{"formula": "aluminum arsenate", "sg": "#82", "xc": "MACE-MPA-0 (machine-learned potential)", "Hill-averaged shear modulus GH [GPa]": 17.61, "aggregate Young's modulus Y (VRH) [GPa]": 41.57, "single-crystal elastic constant C11 [GPa]": 57.26, "single-crystal elastic constant C12 [GPa]": -13.09, "single-crystal elastic constant C13 [GPa]": 15.99, "single-crystal elastic constant C33 [GPa]": 47.91}
{"formula": "Bi2O2Se", "sg": "I4/mmm", "case": "+1.5% biaxial strain in the (001) plane", "xc": "PBEsol", "a-axis length [Å]": 3.932, "c-axis lattice parameter [Å]": 12.01, "theoretical density [g/cm^3]": 9.458, "average nearest-neighbor distance ⟨dNN⟩ [Å]": 2.519, "shortest Bi–neighbor distance in the first coordination shell [Å]": 2.327, "largest Bi–ligand distance in the first coordination shell [Å]": 2.327, "observed": "unstrained Bi2O2Se (I4/mmm): a = 3.886, c = 12.207 Å (high-resolution X-ray diffraction)"}
{"formula": "SnGe2S3", "sg": "P3m1", "xc": "r2SCAN", "mean atomic volume [A^3/atom]": 27.0}
{"formula": "Sr6SnPbO2", "sg": "#123", "case": "33% unlike-species pairs, P4/mmm ordering", "xc": "LDA", "calculated electronic band gap [eV]": 0.00}
{"formula": "NaLaGe", "sg": "P-62m", "xc": "r2SCAN", "calculated electronic band gap [eV]": 0.00}
{"formula": "GdMg8Rh", "sg": "#83", "xc": "r2SCAN", "maximum local magnetic moment [Bohr magnetons]": 7.58, "saturation magnetisation μ_0M_s [T]": 0.44, "absolute spin polarisation at the Fermi level [%]": 17, "energy of the lowest non-ferromagnetic order relative to the ferromagnetic state [meV per magnetic atom]": 15}
{"formula": "NiS4", "sg": "#10", "xc": "r2SCAN+rVV10", "mean atomic volume [A^3/atom]": 17.4}
{"formula": "iron monoaluminide", "sg": "#139", "xc": "r2SCAN", "theoretical density [g/cm^3]": 5.35, "cohesive energy (E_coh) [eV/atom]": 4.30, "total DOS at the Fermi energy [per eV per atom]": 0.35, "observed": "FeAl (Pm-3m): density 5.56 g/cm³"}
{"formula": "TiVGe2", "sg": "#65", "xc": "SCAN", "calculated electronic band gap [eV]": 0.00}
{"formula": "Be2GeO4", "sg": "I-42d", "case": "temperature: 300, bands: hse06, carriers: electrons, doping: 19", "xc": "strained cells' levels (r2SCAN, without spin-orbit coupling)", "deformation potential constant E1 for electrons [eV]": 5.2}
{"formula": "PtRu2CoSi4", "sg": "#6", "xc": "PBE", "magnetic moment per atom [μB per atom]": 0.02}
{"formula": "BiAuO2", "sg": "#15", "xc": "r2SCAN", "magnetic moment per atom [μB per atom]": 0.00}
{"formula": "LiCrTiS4", "sg": "#10", "xc": "r2SCAN+rVV10", "magnetic moment per atom [μB per atom]": 0.00}
{"formula": "RbLu2ScO5", "sg": "#160", "xc": "r2SCAN+rVV10", "magnetic moment per atom [μB per atom]": 0.00}
{"formula": "RbLiZrF6", "sg": "#129", "xc": "r2SCAN", "enthalpy of formation [eV/atom]": -3.66}
{"formula": "HfMn2Ge2", "sg": "#139", "xc": "r2SCAN", "mean atomic volume [A^3/atom]": 15.4}
{"formula": "YScSb2", "sg": "#123", "xc": "r2SCAN", "theoretical density [g/cm^3]": 5.63, "ΔE vs. competing phases [meV/atom]": 38, "cohesive energy (E_coh) [eV/atom]": 4.53, "total DOS at the Fermi energy [per eV per atom]": 0.12}
{"formula": "zirconium diboride", "sg": "#191", "case": "lattice fixed to that of TiB2", "xc": "PBE", "calculated electronic band gap [eV]": 0.00}
{"formula": "27R-silicon carbide", "case": "+3% biaxial strain parallel to (0001), zero out-of-plane strain", "xc": "LDA", "calculated electronic band gap [eV]": 1.89, "observed": "unstrained SiC (phase not stated): band gap 2.86 eV (single crystal, 300 K, optical absorption)"}
{"formula": "trinickel silicide", "sg": "#221", "case": "under uniaxial strain of -2.4% in the [110] direction, other dimensions fixed", "xc": "PET-OMat-S (machine-learned potential)", "total energy per atom referenced to zero strain [meV/atom]": 7.598, "uniaxial stress (tension positive) [GPa]": -9.497}
{"formula": "Mg2Pd4PbSi", "sg": "#166", "xc": "r2SCAN, from the optical spectrum", "free-carrier plasma energy [eV]": 5.81}
{"formula": "BaAu2As2", "sg": "#139", "xc": "r2SCAN, for the best-conducting or the mean polarisation", "lowest plasmon energy (best-conducting or mean polarization) [eV]": 12.64}
{"formula": "β-gallium selenide", "sg": "#194", "case": "2D sheet, layer count 3", "xc": "PBE+D3(BJ)", "cleaving energy [J m⁻²]": 0.30}
{"formula": "cubic arsenic trioxide", "xc": "DD-r2SCANH with spin-orbit coupling", "bandgap difference (lowest direct − fundamental, DD-r2SCANH) [eV]": 0.06}